Crystal, Symmetry, Case, measured, Method, Remark, Result
MgSc2O4, Imma, -, -, DFT (PBE), -, volume 12.0 Å³ per atom
CuSi2P3, No. 44, -, -, r2SCAN+rVV10, -, volume 17.7 Å³ per atom
ordered GaP0.5As0.5, No. 166, -, -, MACE-MPA-0 (machine-learned potential), -, shear modulus (Hill average) 41.20 GPa; Young's modulus (Hill average) 106.0 GPa; elastic constant C11 139.7 GPa; elastic constant C12 52.93 GPa; elastic constant C13 60.79 GPa; elastic constant C33 115.9 GPa
Na2PtS2, No. 71, -, -, hybrid DFT (HSE06), -, calculated band gap 1.78 eV
RbIn(OH)4, No. 5, -, -, DFT (r2SCAN), without LO-TO splitting, highest zone-center phonon 3735 cm⁻¹
V2Fe4H, P4/mmm, -, -, DFT (r2SCAN), -, largest atomic moment 2.50 μB; magnetisation 1.12 T; size of the spin polarisation at Fermi level 5 %
Lu2ZrB6, R-3m, -, -, PET-OMAD-S (machine-learned potential), -, formation energy -0.78 eV per atom
Rb2LiInI6, No. 225, -, -, hybrid DFT (HSE06), -, calculated band gap 1.29 eV
cubic lithium iodide, -, "(001) biaxial strain, ε = +1.5%", unstrained LiI (Fm-3m): volume = 27.00 Å³/atom (diffraction), CHGNet 0.3.0+D3(BJ) (machine-learned potential), -, volume 25.3 Å³ per atom
KAgZnO2, Cmcm, -, -, hybrid DFT (HSE06), -, calculated least direct gap 2.22 eV; density 5.00 g/cm³; energy above competing phases 159 meV/atom
Zr2NbTc3, No. 164, -, -, "r2SCAN+rVV10, for the best-conducting or the mean polarisation", -, energy of the lowest plasmon for the best-conducting or the mean polarisation 12.05 eV
TlBi4O4Cl7, C2221, (010) surface, -, "HSE06, with the vacuum from r2SCAN+rVV10", -, surface ionisation energy by HSE06 8.03 eV; surface electron affinity by HSE06 at the most stable face 5.18 eV
Na2ZnSe2, No. 36, -, "Na2ZnSe2 (Ibam): band gap = 2.9 eV (powder, diffuse reflectance)", hybrid DFT (HSE06), -, calculated least direct gap 2.62 eV
Al(OH)F2, No. 9, -, -, hybrid DFT (HSE06), -, calculated band gap 8.00 eV
ω-titanium, -, under uniaxial strain of -1% in the [1-100] direction, -, EAM (force field), -, "energy relative to the unstrained cell 0.703 meV/atom; uniaxial stress, positive in tension -1.259 GPa"
MgCd3S2Se2, No. 156, -, -, revPBE, -, hole mass (harmonic mean over directions) 0.393 m_e
VF3 (vanadium trifluoride), No. 62, -, -, r2SCAN+U+rVV10, -, calculated least direct gap 1.16 eV
Tm2Mg3S5, No. 166, -, -, DFT (PBE), 4f moments left out, magnetic moment 0.00 μB per atom
K2Fe4O7, No. 162, -, "optical gap = 1.44 eV (hexagonal, powder, from absorption edge at 858 nm, UV-visible diffuse reflectance)", DFT (r2SCAN), -, calculated least direct gap 1.44 eV
TbFe2Si2, No. 139, -, -, DFT (PBE), -, formation energy -0.67 eV per atom
TiNiGe half-Heusler, -, -, -, DFT (r2SCAN), -, volume 14.8 Å³ per atom
Mg5InGa, Ima2, -, -, DFT (r2SCAN), -, density 3.37 g/cm³; energy above competing phases 9 meV/atom; cohesive energy 2.09 eV/atom; states at Fermi level 0.35 per eV per atom
LiZnSb, F-43m, "gap: HSE06, wavelength: 2000, thickness: 500", -, "r2SCAN with spin-orbit coupling, by independent particles and with the shift to HSE06's gap", -, spread of the onset of absorption between polarisations with spin-orbit coupling 0.00 eV; absorption coefficient at 2000 nm with spin-orbit coupling 0.00 per μm; limiting solar efficiency of a film 500 nm thick with spin-orbit coupling 15.4 %; electronic permittivity by independent particles with spin-orbit coupling 13.30
Ni3SnBiS2, No. 166, -, -, DFT (r2SCAN), -, volume 17.1 Å³ per atom
LiAl2RuO6, No. 146, -, -, DFT (r2SCAN), -, formation energy -2.33 eV per atom
Sn4S2TeSe, No. 6, "(001) biaxial strain, ε = +1.2%", -, optB88-vdW, -, hole mass (harmonic mean over directions) 1.164 m_e
Li2Pt, No. 191, -, -, DFT (r2SCAN), -, formation energy -0.56 eV per atom
LaMnGe2, No. 119, -, -, DFT (r2SCAN), -, formation energy -0.68 eV per atom
ordered Ga0.5Al0.5N, No. 160, under uniaxial strain of -1% in the [1-100] direction, -, PET-OMAD-S+D3(BJ) (machine-learned potential), -, "energy relative to the unstrained cell 0.971 meV/atom; uniaxial stress, positive in tension -2.856 GPa"
KSrBiBr2, P4/nmm, -, -, DFT (r2SCAN), -, width of the clear window above the lowest plasmon 0.23 eV; width of the hyperbolic range of photon energy 2.02 eV; chroma C* 57; lightness L* 71; redness a* 14; yellowness b* 55
Pt, Fm-3m, -1.5% biaxial strain in the (001) plane, -, DFT (PBE), -, "resistivity times mean free path, ρλ (in the basal plane) 3.541 10⁻¹⁶ Ω m²; resistivity times mean free path, ρλ (along c) 3.648 10⁻¹⁶ Ω m²; energy relative to the unstrained cell 4.323 meV/atom; mean in-plane stress, positive in tension -3.587 GPa"
InCu3O2, No. 3, -, -, DFT (PBE), doubtful, lattice constant a 4.650 Å; shortest distance from In to its first shell of neighbours 2.416 Å; longest distance from In to its first shell of neighbours 2.564 Å